Calculated properties

## Zn2Ba2O2SeTe (P3m1)
SevenNet-l3i5 (machine-learned potential) results
mean atomic volume: 25.2 Å³ per atom

## Ca2LaCu2Al7 (R-3m)
DFT (r2SCAN) results
mean atomic volume: 19.4 Å³ per atom

## NbK2O3F (I4mm)
hybrid DFT (HSE06) results
mean atomic volume: 15.4 Å³ per atom

## Cu4NaS4 (P-3m1)
DFT (r2SCAN) results
mean atomic volume: 16.8 Å³ per atom

## Nd3NiGa10 (Pmmm)
DFT (r2SCAN) results
mean atomic volume: 19.6 Å³ per atom

## In5Pd6Ti (Cmmm)
DFT (r2SCAN) results
mean atomic volume: 17.1 Å³ per atom

## Cd3PrP3 (P63/mmc)
DFT (r2SCAN) results
mean atomic volume: 24.1 Å³ per atom
observed: volume 23.51 Å³/atom (diffraction)

## TbAg2Si2 (I4/mmm)
DFT (r2SCAN) results
mean atomic volume: 18.4 Å³ per atom
observed: volume 18.29 Å³/atom (diffraction)

## GeSb3Te6 (P21/m)
r²SCAN+rVV10 results
mean atomic volume: 32.9 Å³ per atom

## AlGa2MgCa (F222)
TM results
mean atomic volume: 20.3 Å³ per atom

## PdTi2ZrO (I4/mcm)
DFT (r2SCAN) results
mean atomic volume: 14.7 Å³ per atom

## ZnHg3Cl8 (R-3m)
r²SCAN+rVV10 results
mean atomic volume: 24.4 Å³ per atom